Calculated properties

| Crystal | Symmetry | Case | Theory | V/N [Å^3/atom] | observed |
|---|---|---|---|---|---|
| Al4ScY3 | No. 123 | - | DFT (r2SCAN) | 22 | - |
| TiPdP | Pnma | - | DFT (r2SCAN) | 14 | - |
| InTi3N | No. 221 | - | DFT (r2SCAN) | 15 | - |
| Al2B4As3PSb2 | No. 8 | - | hybrid DFT (HSE06) | 18 | - |
| Cs2PbZrO4 | Pmmn | - | DFT (r2SCAN) | 23 | - |
| PtRb2F6 | No. 225 | - | DFT (PBEsol) | 18 | - |
| SnBa4Ge3O12 | No. 1 | -1% biaxial strain in the (001) plane | DFT (r2SCAN) | 17 | - |
| WCaBa2N4 | No. 70 | - | DFT (r2SCAN) | 18 | volume = 18.27 Å³/atom (293 K, diffraction) |
| In4NP2As | No. 160 | at 2 GPa | hybrid DFT (HSE06) | 23 | - |
| Cu3V2O11 | No. 12 | - | DFT (r2SCAN) | 14 | - |
| In3Ir4Fe | No. 123 | +1.2% biaxial strain in the (001) plane | DFT (LDA) | 15 | - |
| SnTaSe4 | No. 164 | - | r²SCAN+D3(BJ) | 24 | - |
| Fe2AsI8 | No. 8 | - | r²SCAN+U+rVV10 | 38 | - |
| MgCuRb2F6 | No. 47 | - | r²SCAN+U | 14 | - |
| BiSnTe3 | No. 148 | - | PET-OMat-S+D3(BJ) (machine-learned potential) | 34 | - |
| Sn2Fe3Ni3Li4O16 | No. 8 | - | r²SCAN+U | 10 | - |
| V4W2ZrHfGe4 | No. 107 | - | DFT (LDA) | 15 | - |
| Al5Co2Ta | No. 139 | - | DFT (r2SCAN) | 13 | - |
| Ti5Sc | No. 189 | - | DFT (PBEsol) | 18 | - |
| CsTlRuCl6 | F-43m | - | DFT (PBEsol) | 26 | - |
| PtSnSeS2 | C2/m | -0.75% biaxial strain in the (010) plane | optB88-vdW | 25 | - |
| In3PdMg6 | No. 11 | - | DFT (r2SCAN) | 21 | - |
| Mn2CoFe3 | No. 123 | - | SevenNet-l3i5 (machine-learned potential) | 11 | - |
| L12 GaFe3 | - | - | DFT (PBEsol) | 12 | volume = 12.67 Å³/atom (diffraction) |
| CrTlGeS3 | No. 11 | - | DFT (r2SCAN) | 23 | - |
| Bi13O20 | P23 | - | DFT (r2SCAN) | 17 | Bi13O20 (I23): volume = 16.32 Å³/atom (diffraction) |
| zinc-blende Si0.5Ge0.5 | - | - | rSCAN | 21 | - |
| Zn6Ag5La3 | No. 71 | - | DFT (r2SCAN) | 21 | - |
| Co4WTi5 | No. 123 | at 10 GPa | DFT (r2SCAN) | 13 | - |
| PbCdSnSe3 | P3m1 | - | hybrid DFT (HSE06) | 27 | - |
| ScMoO2 | P-1 | - | DFT (r2SCAN) | 12 | - |
| Al3InPAs3 | No. 25 | at 2 GPa | PET-OMat-S (machine-learned potential) | 23 | - |